DFT results

Na4Ni2O14Sn5 [C2] / r2SCAN+U / mass density: 5.23 g cm⁻³ / decomposition energy ΔEd (compound minus competing phases): 36 meV atom⁻¹
As5Ga7I2Se2 [Imm2] / r2SCAN+rVV10 / magnetization M: 0.00 μB/atom
wurtzite germanium carbide [P63mc], at 4.5 GPa / DFT (PBEsol) / calculated lowest direct bandgap: 3.026 eV
Li4IrPdPt2 [P-6m2] / r2SCAN+rVV10, from the Fermi surface / mean plasma energy ħω_p: 6.63 eV
Li5NCl2 [R-3m] / r2SCAN+D4 / magnetization M: 0.00 μB/atom
Mg3PbS4 [Pm-3m] / MACE-MPA-0 (machine-learned potential) / aggregate shear-wave velocity VS: 2.845 km s⁻¹ / Debye characteristic temperature from elastic data: 343.1 K
ILaO4 [Cc] / r2SCAN+D4 / mass density: 5.92 g cm⁻³
Lu2Ni17 [R-3m] / r2SCAN meta-GGA / highest magnetic moment on any atom: 0.63 μB / saturation magnetisation μ_0M_s: 0.45 T / absolute value of the spin polarization at EF: 71 % / magnetic energy difference ΔE = E_other − EFM (lowest-energy other order): 49 meV per magnetic atom; vs lab value: Lu2Ni17 (P63/mmc): saturation moment per atom 0.263 μB (possible nickel contamination, not corrected)
skutterudite Os4P12Th / r2SCAN meta-GGA / magnetization M: 0.00 μB/atom
CdMg3SeTe3 [Pmm2], point defect V_Cd×, 32-atom cell / DFT (PBEsol) / average outward movement of the atoms coordinating the defect site: -0.376 Å / largest host-atom relaxation distance: 0.803 Å
C14 zirconium dialuminide [P63/mmc] / r2SCAN meta-GGA / width of the hyperbolic energy window: 0.00 eV / chroma C*: 0.00 / CIE 1976 lightness (L*): 78 / a* value: 0.00 / CIE 1976 colour parameter b*: 0.00 / lowest principal plasma energy: 2.12 eV
F6LaLu [P21/m] / r2SCAN meta-GGA / average volume per atom: 12.9 A^3/atom
GaIn3S2Se2 [P3m1] / DFT-LDA / calculated Eg: 0.21 eV
HfPtSi [Pnma] / PET-OMat-S (machine-learned potential) / average volume per atom: 16.2 A^3/atom; vs lab value: volume 15.91 Å³/atom (diffraction)
Al3C3Gd [P63/mmc] / r2SCAN meta-GGA / formation energy per atom: -0.38 eV atom⁻¹
Y3Ni2PdTl3 [P-62m] / r2SCAN meta-GGA / formation energy per atom: -0.47 eV atom⁻¹
SrAg2GeSe4 [I222] / r2SCAN meta-GGA / magnetization M: 0.00 μB/atom
RbMo2F7 [Fm-3m], transition: Néel / r2SCAN+U fit to orders / Néel temperature in the mean-field approximation from a fit to the energies of magnetic configurations: 352 K / Curie–Weiss temperature ΘCW from exchange parameters fitted to magnetic orderings: -360 K / spin-wave bandwidth from exchange constants fitted to magnetic orderings: 61 meV / magnon velocity from energy mapping: 21.8 km s⁻¹
Ba3CoI2O3 [P-6m2] / the learned potential PET-OMATPES, at its own relaxed structure and not DFT's / mean atomic volume of the MLFF-optimized structure: 26.92 A^3/atom / formation energy from a machine learning potential at its own optimized geometries: -2.312 eV atom⁻¹ / MLIP energy above competing phases (MLIP-relaxed structures): 6 meV atom⁻¹
hexagonal trilithium phosphide, +2% biaxial strain in the (11-20) plane / r2SCAN meta-GGA / calculated Eg: 1.09 eV
Be2Br3Cl [Cm] / r2SCAN+D3(BJ) / mass density: 3.193 g cm⁻³ / average nearest-neighbor distance: 2.107 Å / unit cell dimension a: 11.64 Å / unit-cell parameter b: 5.441 Å / lattice parameter c: 5.439 Å / angle between the a and c axes of the conventional cell: 117.7 °
B6Na [Pm-3m] / PBEsol, Reuss's bound at 300 K / Reuss-averaged bulk modulus at 300 K (PBEsol): 132 GPa
TcY2Zr [Pnma] / r2SCAN meta-GGA / formation energy per atom: -0.07 eV atom⁻¹
Nb3S5 [Cm] / DFT (PBE) / average volume per atom: 19.1 A^3/atom
CTiW [P3m1] / PET-OMat-S (machine-learned potential) / C44: 87.91 GPa / polycrystalline Poisson's ratio ν (Hill average): 0.290 / vL (polycrystal): 5.881 km s⁻¹ / aggregate shear-wave velocity VS: 3.196 km s⁻¹ / Debye characteristic temperature from elastic data: 455.4 K
tetragonal titanium(II) hydride, +1.12% shear strain between [001] and [110] / DFT (PBEsol) / average nearest-neighbor distance: 1.893 Å / min. Ti–1NN distance: 1.893 Å / first-shell Ti bond distance (max.): 1.898 Å
Ca2O6SnTi [Pmm2] / MACE-MPA-0 (machine-learned potential) (remark: doubtful: the cell is unstable against strain in DFT) / incompressibility: 102 GPa
B2LaN2Th [P21/m] / r2SCAN meta-GGA / formation energy per atom: -1.30 eV atom⁻¹
Nb3Si2 [P4/mbm] / r2SCAN+rVV10 / formation energy per atom: -0.72 eV atom⁻¹
Ca3LaSb3 [R3c] / r2SCAN+rVV10 / mass density: 4.78 g cm⁻³ / decomposition energy ΔEd (compound minus competing phases): -34 meV atom⁻¹ / cohesive energy: 4.07 eV atom⁻¹
Cs2Se5 [P212121], no spin / r2SCAN+rVV10 / average volume per atom: 37.0 A^3/atom
RhPS [R3] / G₀W₀@r2SCAN / G0W0-corrected r2SCAN minimum direct band gap: 2.42 eV / energy of the minimum direct gap above Eg in r²SCAN-based G₀W₀: 0.26 eV